DFT results

r²SCAN+U predicts that Li4MnCl6F (space group I-4m2, No. 119) has a Curie temperature of 36 K, a mean field temperature of 47 K, a Curie Weiss temperature of 47 K, a magnon bandwidth of 13 meV, a spin wave stiffness of 47 meV Å² and an exchange stiffness of 0.29 pJ/m. M08-HX predicts that MgTe (space group Pmmn, No. 59) has a calculated band gap of 5.16 eV. Experiment gives MgTe (phase not stated) a band gap of 3.6 eV. r²SCAN+rVV10 predicts that Y8CuTe4Se3 (space group R-3m, No. 166) has a plasma frequency of 2.43 eV, a rms Fermi velocity of 3.23 ×10⁵ m/s, a resistivity times mean free path of 29.3 ×10⁻¹⁶ Ω m², a lowest plasma frequency of 2.20 eV, a highest plasma frequency of 2.54 eV and a resistivity times mean free path along best axis of 27.0 ×10⁻¹⁶ Ω m². r²SCAN+U gives CsHg2Np3Cl12 (space group C2/m, No. 12) a site moments (Hg) of -0.17 μB. r²SCAN+rVV10 shifted to the HSE06 gap predicts that Rb3PmEr2S6 (space group C2/m, No. 12) (remark: 4f levels left out) has an onset of direct absorption at 1 per μm of 3.81 eV, a calculated onset above band gap of 0.63 eV, an onset of direct absorption at 10 per μm of 3.90 eV, a direct absorption at 589 nm of 0.00 per μm and an efficiency of an ideal solar cell 0.5 μm thick by direct absorption of 0.3 %. r2SCAN meta-GGA predicts that the (0001) surface of SmAu3Al7 (space group R-3c) (ending in half a plane of Sm over 3 Al) has a surface energy of 1.65 J/m². r2SCAN meta-GGA predicts that Ti3TaCu2 (space group P4/mmm) has a Poisson's ratio (Hill average) of 0.409, a longitudinal speed of sound in a polycrystal of 4.735 km/s, a transverse speed of sound in a polycrystal of 1.860 km/s and an elastic Debye temperature of 252.1 K. r²SCAN+rVV10 shifted to the HSE06 gap gives C3H11AlOSi (space group C2/c, No. 15) an onset of direct absorption at 1 per μm of 6.90 eV, a calculated onset above band gap of 0.29 eV, an onset of direct absorption at 10 per μm of 7.30 eV, a direct absorption at 589 nm of 0.00 per μm and an efficiency of an ideal solar cell 0.5 μm thick by direct absorption of 0.0 %. r²SCAN+rVV10 predicts that Sc4SbTe3 (space group Cmmm, No. 65) has a shear modulus of 37 GPa and a Young's modulus of 94 GPa. rVV10 predicts that a two-dimensional (2D) nanosheet of Nb2Se3 (space group P3m1, No. 156) (3 layers) has a cleavage energy of 0.51 J/m². r2SCAN meta-GGA gives a (100)-oriented surface of Sc3Rh5B2 (space group P4/mbm, No. 127) (Rh-terminated, with B beneath) a work function of 4.36 eV. r²SCAN+rVV10 gives a film of Ta(110) [Im-3m] on RbDyO2(0001) [R-3m] (remark: this method failed a lab check: work of separation) a work of separation of 0.454 J/m². r2SCAN meta-GGA predicts that UTiO5 (space group C2/c) has an energy above hull of 0.0 meV/atom, a cohesive energy of 6.77 eV/atom, a density of 6.68 g/cm³ and a formation energy with spin-orbit coupling of -3.318 eV/atom. r2SCAN meta-GGA gives NaYW2O8 (space group I-4, No. 82) a mean Bader charge (Na) of 0.90 e, a mean Bader charge (Y) of 2.35 e, a mean Bader charge (W) of 3.01 e and a mean Bader charge (O) of -1.16 e. G₀W₀@r²SCAN gives double perovskite Ca3WO6 a calculated band gap by G0W0 of 5.31 eV. In experiments on it, the band gap is 3.6 eV (powder, diffuse reflectance). PET-OMat-S (machine-learned potential) gives Mn3CoPtNi7 (space group Pmm2, No. 25) a formation energy of -0.14 eV per atom. r²SCAN with HSE06 band edges predicts that substitutional Li on the Sr site (Li_{Sr}) in BaSrO2 (space group R-3m, No. 166) has a transition level above valence band (0/-1) of 0.81 eV and a transition level below conduction band (0/-1) of 3.19 eV. r²SCAN's bands fitted to HSE06's (with spin-orbit coupling) predicts that CdI2-type SnSe2 (temperature: 600, bands: hse06, carriers: electrons, doping: 19) has a band gap of the bands used, in HSE06 with spin-orbit coupling of 1.07 eV. r²SCAN with spin–orbit coupling gives Sr3Al2Sn2 (space group Immm, No. 71) (remark: The undoped crystal's own electrons and holes change the coefficient by 10 μV/K or more up to 10²¹ per cm³ at 300 K, up to 10²¹ at 600 K and up to 10²¹ at 900 K, and the second set's often at heavier doping and lower temperature too. Those values, of which some even have their sign reversed, hang on the overlap, and on giving electrons and holes the same relaxation time. r2SCAN can close a real gap. HSE06 gives these bands no gap) a undoped Seebeck coefficient with scattering by density of states (300 K) of -10 μV/K, a undoped Seebeck coefficient with scattering by density of states (600 K) of -7 μV/K and a undoped Seebeck coefficient with scattering by density of states (900 K) of -2 μV/K. r²SCAN+rVV10 gives RbTl3Ce2Se6 (space group C2/m, No. 12) an energy above hull of 64 meV/atom, a cohesive energy of 4.00 eV/atom, a density of 6.42 g/cm³ and a formation energy with spin-orbit coupling of -1.240 eV/atom. r²SCANh gives Nb4AlC3 MAX phase an elastic constant C33 of 366 GPa, an elastic constant C44 of 175 GPa and an elastic constant C66 of 162 GPa. r2SCAN meta-GGA predicts that Dy3GaS6 (space group Cmc21, No. 36) (at 600 K) has a median free path (heat carriers) of 32 nm, a median speed (heat carriers) of 2.3 km/s and a median lifetime (heat carriers) of 12 ps. r²SCAN with HSE06 band edges predicts that substitutional F on the Te site (F_{Te}) in Cu2CdGeTe2S2 (space group C2, No. 5) (in the growth that favours it most) (remark: further charges may be stable) has a formation energy with Fermi level in mid gap of 1.21 eV. r2SCAN meta-GGA predicts that Mg30ZnNbO32 (space group P4/mmm, No. 123) has an energy above hull of 64 meV/atom, a cohesive energy of 5.20 eV/atom and a density of 3.85 g/cm³. r2SCAN meta-GGA predicts that a neutral Bi vacancy (V_{Bi}) in BiTa7O19 (space group P-6c2, No. 188) (Bi-rich) has a unrelaxed formation energy of 9.14 eV and a change of net moment of 1 μB. r²SCAN+rVV10 gives a film of PdTe2(0001) [P-3m1] on TiN(100) [Fm-3m] a work of separation of 0.987 J/m², a shortest distance across of 2.90 Å and a contact potential of 2.06 eV. HSE06 hybrid DFT gives a (001)-oriented surface of Au8Sn (space group I4/mmm, No. 139) (4.1 Å film) a calculated band gap of 0.00 eV. r2SCAN meta-GGA gives CoPd (space group Cmmm) a quadrupole coupling size (Pd) of 28.6 MHz and a highest NQR line (Pd) of 7.57 MHz. r²SCAN+rVV10 gives Ba8Bi3PI4 (space group R-3m, No. 166) a formation energy of -1.60 eV per atom. r2SCAN meta-GGA predicts that Y3Fe (space group Pnma, No. 62) has a calculated band gap of 0.00 eV. r²SCAN+U gives BaFe2(PO4)2 (space group P1, No. 1) (at 300 K) a lattice thermal conductivity of 2.9 W/(m K), an isotopically pure lattice thermal conductivity of 2.9 W/(m K), a lattice thermal conductivity in 100 nm grains of 2.4 W/(m K), a lattice thermal diffusivity of 1.3 mm²/s, an isochoric heat capacity of 2.32 MJ/(m³ K) and a heat capacity weighted anharmonic linewidth percent of frequency of 2.5. r2SCAN meta-GGA predicts that Ba2ZnGe2 (space group C2/m, No. 12) has an absorption of a small sphere in water (400 to 700 nm) of 11 μm²/μm³ and an absorption of a small sphere in water (700 to 1350 nm) of 3.0 μm²/μm³.